Li2Si2O5 [Ccc2] / PBE / average volume per atom 11.7 Å^3/atom; vs experiment: volume = 11.23 Å³/atom (293 K, diffraction)
galena (PbS) [Fm-3m] / HSE06@PBE / computed E_g 0.62 eV; vs experiment: band gap = 0.42 eV (NaCl type, 300 K, direct)
AuBa2N [Fd-3m] / r2SCAN+rVV10 / D_calc 7.25 g/cm³ / formation energy ΔE_cp relative to the most competing phases 102 meV per atom / atomisation energy per atom 3.89 eV/atom
Ag [Fm-3m] / PBE / average volume per atom 17.8 Å^3/atom; vs experiment: volume = 16.87 Å³/atom (diffraction)
CoZrH3 [Cmcm] / r2SCAN+rVV10 / largest site-resolved magnetic moment 1.16 μB / μ_0M 0.00 T / unsigned degree of spin polarisation at E_F 0.0 % / FM stabilisation energy against the most favourable competing order -57 meV per magnetic atom
selenium defect in Al24Ga24N48 / VASP (PBEsol, Makov-Payne) / energy depth of the (+/−) defect level -0.668 eV / optical ionization energy -0.0778 eV
Pb2RaF6 [Immm] / DD-r2SCANH with spin-orbit coupling / computed E_g 7.09 eV
Ga6P5As [P-4m2], uniaxially strained by -1% along [100] / GLLB-SC (remark: doubtful) / electron effective mass m* 0.43 m₀
CaC2-type LaC2 / r2SCAN / ab-plane ρ × λ 14.72 10⁻¹⁶ Ω m² / ρ × λ parallel to the c axis 9.553 10⁻¹⁶ Ω m²
Fe8Si3O16 [Cm] / r2SCAN+U / largest site-resolved magnetic moment 3.92 μB / μ_0M 0.00 T / FM stabilisation energy against the most favourable competing order -87 meV per magnetic atom
NpOCl4 [I4/m] / r2SCAN+rVV10 / computed minimum direct energy gap 1.67 eV
naquite (FeSi), Si-site As, site fraction 1/16 / PBEsol (remark: doubtful) / substitutional energy 1.22 eV
AcLaO3 [P3m1] / r2SCAN / D_calc 7.90 g/cm³ / formation energy ΔE_cp relative to the most competing phases 8 meV per atom / atomisation energy per atom 6.83 eV/atom
LaRbO2 [R-3m] / r2SCAN / D_calc 5.38 g/cm³ / formation energy ΔE_cp relative to the most competing phases -102 meV per atom / atomisation energy per atom 5.41 eV/atom
TaNi2Lu3O9 [P212121] / r2SCAN+U / largest site-resolved magnetic moment 1.67 μB / μ_0M 0.00 T / FM stabilisation energy against the most favourable competing order -38 meV per magnetic atom
B1 LiBr / PBEsol / arithmetic mean of the Voigt and Reuss shear moduli 19.07 GPa / Hill-averaged Young's modulus 46.92 GPa / C11 52.82 GPa / C12 17.00 GPa / C44 19.89 GPa / highest zone-center phonon frequency of the computed cell 204.8 cm^-1; vs experiment: shear modulus = 15.06 GPa (rock salt, 295 K, Hill average of single-crystal elastic constants, ultrasonic pulse), Young's modulus = 37.67 GPa (NaCl structure, polycrystal, 298 K, Voigt-Reuss-Hill average of single-crystal constants, from single-crystal elastic constants), C11 = 39.4 GPa (rocksalt), C12 = 18.7 GPa (NaCl structure, single crystal, 298 K, adiabatic, ultrasonic), C44 = 19.1 GPa (single crystal, 298 K)
Ga2InP3 [I-4m2] / SCAN / computed direct gap E_g,dir 1.628 eV
thenardite-type Cd2SiO4 / a calculation of effective masses (r2SCAN on HSE06's structure, without spin-orbit coupling) / lowest hole effective mass in any crystal direction 3.13 m₀ / maximum eigenvalue of the hole effective-mass tensor 4.37 m₀ / energy separation between the highest and second-highest valence bands at the VBM k-point 0.11 eV / smallest splitting between the lowest and next conduction bands near the conduction band minimum 3.61 eV / smallest separation ΔE_min to the next band for near-edge hole states 0.00 eV
MoSSe [P63mc], two-dimensional crystal, 1 ML / PBE+D3(BJ) / cleavage energy E_cl 0.56 J/m²
Si8BAs [P1] / PBEsol / fully quasi-harmonic average linear thermal expansivity at 300 K using the PBEsol functional 3.0 ×10⁻⁶ K⁻¹ / degree of compensation of positive thermal expansion by NTE modes at T = 300 K, calculated with PBEsol 25 % / magnitude of the PBEsol mean coefficient of linear thermal expansion α_L at 300 K 3.0 ×10⁻⁶ K⁻¹
BaCO3 [R3m] / r2SCAN / average volume per atom 14.9 Å^3/atom; vs experiment: BaCO3 (Pnma): volume = 15.19 Å³/atom (diffraction)
Hf2CO(10-10) [R-3m], film thickness 4.7 Å / PBE / mean NN distance 2.129 Å / distance between the top and bottom atomic planes of the slab 4.420 Å / separation of the closest pair of atoms 1.977 Å
Ga3Co5 [P4/mmm] / r2SCAN (remark: the magnetic order is undecided) / largest site-resolved magnetic moment 1.74 μB / μ_0M 0.74 T / unsigned degree of spin polarisation at E_F 47 % / FM stabilisation energy against the most favourable competing order 1 meV per magnetic atom
TiCu2F7 [P21] / r2SCAN+U / D_calc 4.06 g/cm³ / total DOS at the Fermi energy 0.35 per eV per atom
Ti2CBr2 [R-3m] / r2SCAN+D3 / total magnetic moment per atom 0.00 μB per atom
ThNH [F-43m] / r2SCAN / shear modulus 76 GPa / E-modulus 195 GPa
Mg4Nb2O9 [P-3c1] / DD-r2SCANH with spin-orbit coupling / lowest direct band-to-band transition energy minus band gap in DD-r2SCANH 0.00 eV
TcSiP [C2/m] / PET-OMAD, Reuss's bound at 300 K (on a structure that the potential relaxed and DFT didn't) / Reuss bulk modulus at 300 K from a machine-learning interatomic potential 176 GPa
tetragonal FeBiO3 / r2SCAN / average volume per atom 13.2 Å^3/atom; vs experiment: FeBiO3 (R3c): volume = 12.36 Å³/atom (296 K, diffraction)
NaHgCl [P4/nmm] / r2SCAN+rVV10 / lowest principal plasma energy 0.76 eV / solar absorptivity of a planar surface 53 % / −ε′/ε″ (633 nm) 0.30 / reflectivity at 633 nm 40 %
Co2RbF6 [F-43m] / HSE06 / computed E_g 2.18 eV
MnLaSiF [P4/mmm] / r2SCAN / D_calc 5.52 g/cm³ / formation energy ΔE_cp relative to the most competing phases 23 meV per atom / atomisation energy per atom 5.07 eV/atom / total DOS at the Fermi energy 0.41 per eV per atom